Calculated properties

Crystal	Symmetry	Case	Method	Remark	Result	lab value
vacancy-ordered double perovskite rubidium hexachlorostannate(IV)	-	-1% axial strain in the [001] direction	MACE-MPA-0 (machine-learned potential)	-	volume 31.4 Å³/atom	unstrained Rb2SnCl6 (Fm-3m): volume = 28.94 Å³/atom (diffraction)
RhNi2S4	Imma	-	r²SCAN	-	formation energy -0.54 eV/atom	-
Ga3AsP3H3	Cmc21	spin polarization neglected	HSEsol	-	calculated least direct gap 1.65 eV; density 3.67 g/cm³	-
Sr5Si3	I4/mcm	negative charge carriers (e⁻)	r2SCAN + SOC	The undoped crystal's own electrons and holes change the coefficient by 10 μV/K or more up to 10²¹ per cm³ at 300 K, up to 10²¹ at 600 K and up to 10²¹ at 900 K, and the second set's often at heavier doping and lower temperature too. Those values, of which some even have their sign reversed, hang on the overlap, and on giving electrons and holes the same relaxation time. r2SCAN can close a real gap. HSE06 gives these bands no gap	Seebeck coefficient at 600 K (doping 1e+18 per cm³) 10 μV/K; Seebeck coefficient at 600 K (doping 1e+19 per cm³) 9 μV/K; Seebeck coefficient at 600 K (doping 1e+20 per cm³) 8 μV/K; Seebeck coefficient at 600 K (doping 1e+21 per cm³) -20 μV/K	-
TiMnN2	I41/amd	-	r²SCAN	-	field gradient Vzz (Mn) 0.09 ×10²¹ V/m²; field gradient's asymmetry (Mn) 0.00; quadrupole coupling size (Mn) 0.723 MHz; highest NQR line (Mn) 0.217 MHz; field gradient Vzz (Ti) 1.45 ×10²¹ V/m²; field gradient's asymmetry (Ti) 0.00	-
AgPd2RhMg4	R-3m	neutral V_{Rh} defect, relative to the pure elements, supercell of 32 atoms	HSE06	doubtful: it includes the strain energy of another functional's geometry	formation energy 1.30 eV	-
Bi15Po2O16Cl15	P4mm	-	HSE06+D3	-	net magnetic moment 0.00 μB/atom	-
Zn2Au3La	Cmcm	-	r²SCAN	-	electrons per atom (filled shells, Zn 3d) 10; band centre from the Fermi level (filled shells, Zn 3d) -7.61 eV	-
C10H20N2NiS4	P21/c	-	r2SCAN+rVV10	-	electrons per atom (filled shells, N 2p) 2.6; band centre from the valence band top (filled shells, N 2p) -5.74 eV; electrons per atom (filled shells, H 1s) 0.6; band centre from the valence band top (filled shells, H 1s) -5.77 eV; electrons per atom (filled shells, Ni 3d) 8.8; band centre from the valence band top (filled shells, Ni 3d) -1.06 eV	-
orthorhombic antiperovskite Ca3SiO	Pnma	-	Boltzmann equation in r2SCAN	-	share of the lattice thermal conductivity that is tunnelling between modes at 300 K by the Boltzmann equation in r2SCAN 14.94 %; ratio of the lattice thermal conductivity in r2SCAN at 300 K in the best direction to that in the worst 1.1; lattice thermal conductivity in r2SCAN at 300 K in the worst direction 3.35 W/(m K); mean width of the phonons, as a share of their frequency, in r2SCAN at 300 K 2.6 %; mean lattice thermal conductivity at 300 K by the Boltzmann equation in r2SCAN 3.46 W/(m K)	-
cubic CsSnBr3	Pm-3m	-	r2SCAN+rVV10	-	volume 38.5 Å³/atom	-
HfRh3/Ge (001) Schottky contact	-	-	r²SCAN	-	interface energy 0.26 J/m²	-